GaSe2 in P-1, no. 2 | HSE06 | optical dielectric constant: 6.39 | refractive index n: 2.53 | Δn: 0.386 | optical reflectivity at photon energies below E_g: 0.188 | electronic polarizability α_e: 11.8 Å³ per formula unit
WO3 in Cmcm | r2SCAN | optical dielectric constant: 5.10 | ε_ion: 64.7 | refractive index n: 2.26 | Δn: 0.327 | optical reflectivity at photon energies below E_g: 0.149 | electronic polarizability α_e: 7.71 Å³ per formula unit; vs measured: WO3 (P21/c): electronic permittivity = 5 (300 K), refractive index = 2.3, size of the birefringence = 0.42 (single crystal, 298 K, maximum birefringence, modified Chaulnes method)
La2Mo2O9 in P1, no. 1 | HSE06 | optical dielectric constant: 4.10 | refractive index n: 2.02 | Δn: 0.098 | optical reflectivity at photon energies below E_g: 0.115 | electronic polarizability α_e: 22.5 Å³ per formula unit
β′-MoO3 | r2SCAN+U | optical dielectric constant: 5.43 | minimum optical vibrational frequency: 41 1/cm | highest Γ-point phonon frequency including LO–TO splitting: 1029 1/cm | maximum principal refractive index n_max: 2.60 | largest principal component of the Born dynamical charge on molybdenum: 10.23 e; vs measured: MoO3 (Pnma): electronic permittivity = 5.7
Ba2SnTe3 in C2/c | r2SCAN and r2SCAN+rVV10 | optical dielectric constant: 7.69 | refractive index n: 2.77 | Δn: 0.156 | optical reflectivity at photon energies below E_g: 0.221 | electronic polarizability α_e: 39.7 Å³ per formula unit | highest longitudinal-optic (LO) polar mode frequency: 146 1/cm
Y6Al2SiS14 in P3, no. 143 | r2SCAN | optical dielectric constant: 6.34 | ε_ion: 9.71 | refractive index n: 2.52 | Δn: 0.027 | optical reflectivity at photon energies below E_g: 0.186 | electronic polarizability α_e: 73.8 Å³ per formula unit
SrHfV2O8 in C2/m, no. 12 | r2SCAN | optical dielectric constant: 3.60 | ε_ion: 10.3 | refractive index n: 1.90 | Δn: 0.101 | optical reflectivity at photon energies below E_g: 0.096 | electronic polarizability α_e: 20.4 Å³ per formula unit
Ga2Se2S in Cc, no. 9 | r2SCAN | optical dielectric constant: 6.44 | ε_ion: 3.81 | refractive index n: 2.54 | Δn: 0.086 | optical reflectivity at photon energies below E_g: 0.189 | electronic polarizability α_e: 18.5 Å³ per formula unit
chopinite Mg3(PO4)2 | r2SCAN | optical dielectric constant: 2.54 | ε_ion: 3.39 | refractive index n: 1.59 | Δn: 0.035 | optical reflectivity at photon energies below E_g: 0.052 | electronic polarizability α_e: 11.5 Å³ per formula unit; vs measured: refractive index = 1.54 (farringtonite, at 589 nm, least principal value)
Y2ScSbO7 in Imma, no. 74 | r2SCAN | optical dielectric constant: 4.06 | ε_ion: 17.2 | refractive index n: 2.02 | Δn: 0.014 | optical reflectivity at photon energies below E_g: 0.113 | electronic polarizability α_e: 16.7 Å³ per formula unit
Na3Sr3GaP4 in P63mc, no. 186 | HSE06 | optical dielectric constant: 6.45 | refractive index n: 2.54 | Δn: 0.102 | optical reflectivity at photon energies below E_g: 0.189 | electronic polarizability α_e: 42.7 Å³ per formula unit
BiSF in Pnma, no. 62 | HSE06 | optical dielectric constant: 7.68 | refractive index n: 2.77 | Δn: 0.192 | optical reflectivity at photon energies below E_g: 0.221 | electronic polarizability α_e: 9.22 Å³ per formula unit
La6Al2SiS14 in P3, no. 143 | HSE06 | optical dielectric constant: 5.87 | refractive index n: 2.42 | Δn: 0.046 | optical reflectivity at photon energies below E_g: 0.173 | electronic polarizability α_e: 79.8 Å³ per formula unit
LiNbO3-type MgTiO3 in R3c | HSE06 | optical dielectric constant: 4.35 | refractive index n: 2.09 | Δn: 0.107 | optical reflectivity at photon energies below E_g: 0.124 | electronic polarizability α_e: 6.42 Å³ per formula unit; vs measured: MgTiO3 (geikielite (hexagonal), R-3): refractive index = 2.19 (mean index)
wurtzite GaN in P63mc | HSE06 | optical dielectric constant: 5.13 | refractive index n: 2.26 | Δn: 0.033 | optical reflectivity at photon energies below E_g: 0.150 | electronic polarizability α_e: 3.14 Å³ per formula unit; vs measured: electronic permittivity = 5.35 (wurtzite, high-frequency), refractive index = 2.35 (wurtzite, at 1000 nm)
double perovskite Ca3OsO6 | PBEsol+U | optical dielectric constant: 12.3 | ε_ion: 13.6 | refractive index n: 3.51 | Δn: 1.588 | optical reflectivity at photon energies below E_g: 0.309 | electronic polarizability α_e: 23.7 Å³ per formula unit
Ba3Sn2O7 in Cmmm | HSE06 | optical dielectric constant: 3.95 | refractive index n: 1.99 | Δn: 0.047 | optical reflectivity at photon energies below E_g: 0.109 | electronic polarizability α_e: 21.8 Å³ per formula unit
GeB3 in Imma, no. 74 | r2SCAN | optical dielectric constant: 10.4 | ε_ion: 1.41 | refractive index n: 3.22 | Δn: 0.434 | optical reflectivity at photon energies below E_g: 0.277 | electronic polarizability α_e: 7.69 Å³ per formula unit
Ba3Ir(CN)3 in P63/m | r2SCAN | optical dielectric constant: 5.61 | ε_ion: 7.77 | refractive index n: 2.37 | Δn: 0.189 | optical reflectivity at photon energies below E_g: 0.165 | electronic polarizability α_e: 31.2 Å³ per formula unit
Na5Er4Si4O16F in I-4, no. 82 | r2SCAN | optical dielectric constant: 2.95 | ε_ion: 8.30 | refractive index n: 1.72 | Δn: 0.014 | optical reflectivity at photon energies below E_g: 0.070 | electronic polarizability α_e: 33.1 Å³ per formula unit
LaBiV2O8 in I-4m2, no. 119 | HSE06 | optical dielectric constant: 4.34 | refractive index n: 2.08 | Δn: 0.255 | optical reflectivity at photon energies below E_g: 0.124 | electronic polarizability α_e: 22.3 Å³ per formula unit
cubic ScN | HSE06 | optical dielectric constant: 8.46 | refractive index n: 2.91 | Δn: 0.000 | optical reflectivity at photon energies below E_g: 0.238 | electronic polarizability α_e: 3.87 Å³ per formula unit; vs measured: refractive index = 2.46; ScN (Fm-3m): electronic permittivity = 8.3 (film, spectroscopic ellipsometry)
CaFe2(P2O7)2 in P-1, no. 2 | r2SCAN+U and HSE06 | optical dielectric constant: 3.04 | ε_ion: 8.12 | refractive index n: 1.74 | Δn: 0.076 | optical reflectivity at photon energies below E_g: 0.074 | electronic polarizability α_e: 24.4 Å³ per formula unit
Sr2ZnWO6 in Fm-3m, no. 225 | r2SCAN (remark: has imaginary modes) | optical dielectric constant: 4.37 | refractive index n: 2.09 | Δn: 0.000 | optical reflectivity at photon energies below E_g: 0.124 | electronic polarizability α_e: 15.8 Å³ per formula unit | highest longitudinal-optic (LO) polar mode frequency: 774 1/cm